Simulation summary

compound & symmetry & case & method & remark & result & experimental value \\
\hline
SnHfBa$_{2}$O$_{6}$ & P4/mmm & - & HSE06 & - & computed E$_{gap}$ 4.05 eV & - \\
antiperovskite Sr3PbO & Pm-3m & - & PBEsol & doubtful & Grüneisen constant γ at 300 K 1.530 & - \\
TiC/1.8 nm HfO$_{2}$/0.4 nm SiO$_{2}$ (cap plane: 1 Al, O plane: 2 N, contact plane: 4 Al) & - & - & PBEsol & - & work of separation (WoS) 6.25 J m-2 & - \\
face-centered cubic elemental barium & - & - & PBEsol & - & electron-phonon interaction constant lambda 0.393; conduction-electron mean free path at 300 K 4.804 nm & - \\
Pr2Ni2Sn & Immm & - & r2SCAN & 4f levels left out & computed E$_{gap}$ 0.00 eV & - \\
rhombohedral barium metatitanate & - & biaxially strained by +1% in the (0001) plane & PET-OMAD-S+D3(BJ) (machine-learned potential) & - & strain energy E$_{s}$ 2.590 meV atom⁻¹; mean in-plane stress (negative in compression) 3.257 GPa & - \\
PbHf$_{2}$H$_{2}$ & P$\bar{3}$m1 & - & rev-vdW-DF2 & - & E$_{form}$ -0.21 eV per atom & - \\
wurtzite ZnS & P63mc & +1.5% biaxial strain in the (0001) plane & LDA & without LO-TO splitting & ω$_{max}$(Γ) 344 cm-1 & unstrained ZnS (F-43m): highest zone-centre phonon 277 cm⁻¹ (Raman scattering at room temperature) \\